Computed values

compound, symmetry, system, method, remark, result
SrRh2O6(0001), P-31m, "top layer half a plane of Sr, then 3 O, from the bulk band edges", hybrid DFT (HSE06), -, surface ionization energy 4.23 eV
double perovskite La2MgGeO6, -, -, "a hybrid's calculation of manganese's light (HSE06 ΔSCF on r2SCAN+U's structure, scaled to measurement)", -, energy of Mn²⁺'s emission 1.603 eV
scheelite hafnium germanate, -, "V_O, under the most favorable growth conditions for the defect", r2SCAN with HSE06 band edges, further charges may be stable, formation energy with Fermi level at valence band top (charge +2) -3.97 eV; formation energy with Fermi level at valence band top (charge +1) -0.82 eV; formation energy with Fermi level at valence band top (charge 0) 1.60 eV
La5AgZn2, Ibam, -, DFT (r2SCAN), -, states at the Fermi level per eV per atom of its element (La 5d) 1.17; states at the Fermi level per eV per atom of its element (La 4f) 0.12; states at the Fermi level per eV per atom of its element (Ag 4d) 0.060; states at the Fermi level per eV per atom of its element (Zn 3d) 0.015
SnAs4Se7, P-3m1, -, r2SCAN+rVV10, -, energy of formation -0.14 eV per atom
Cr3AgO8, P-1, "vanadium substituting for chromium (6-fold site), 1 of 9 replaced", hybrid DFT (HSE06), -, substitution energy -1.27 eV
Sr4Bi2N, Cmmm, -, r2SCAN+rVV10, -, field gradient Vzz (Bi) 34.6 ×10²¹ V/m²; field gradient's asymmetry (Bi) 0.06; quadrupole coupling size (Bi) 353 MHz; highest NQR line (Bi) 58.8 MHz; field gradient Vzz (N) -1.39 ×10²¹ V/m²; field gradient's asymmetry (N) 0.41
Ca7SiN6, Pbcn, -, DFT (r2SCAN), -, distance to the next valence band 0.00 eV